| formula | symmetry | case | theory | volume [Å³ per atom] | measured |
|---|---|---|---|---|---|
| Sc2HfTe4 | Cmmm | - | r²SCAN | 28.1 | - |
| V$_{1.5}$Cr$_{0.5}$WO$_6$ | P4$_2$/mnm | random alloy | r2SCAN+U | 10.6 | - |
| δ-MoN | P6$_3$mc | - | PBEsol | 9.8 | volume = 10.01 Å³/atom (diffraction) |
| Bi$_2$VTi$_4$ | I4/mcm | - | r²SCAN | 20.5 | - |
| IrNi$_2$Zr | Pmmn | - | r²SCAN | 14.0 | - |
| NbPTe3Se | P-1 | - | r2SCAN+rVV10 | 28.8 | - |
| MgFeZn | Imma | - | r²SCAN | 15.4 | - |
| AlB$_2$N$_3$ | I$\bar{4}$m2 | at 6 GPa | r²SCAN | 7.2 | - |
| CdLiSBr | P3m1 | - | r2SCAN+rVV10 | 25.0 | - |
| Ca$_2$N$_2$Br | C2/c | - | r²SCAN | 18.0 | - |
| MoTiGeC$_3$ | P3m1 | -1.6% biaxial strain in the (0001) plane | HISS | 12.1 | - |
| Sn$_5$In$_6$Sr$_3$ | Pmmn | - | r²SCAN | 30.2 | - |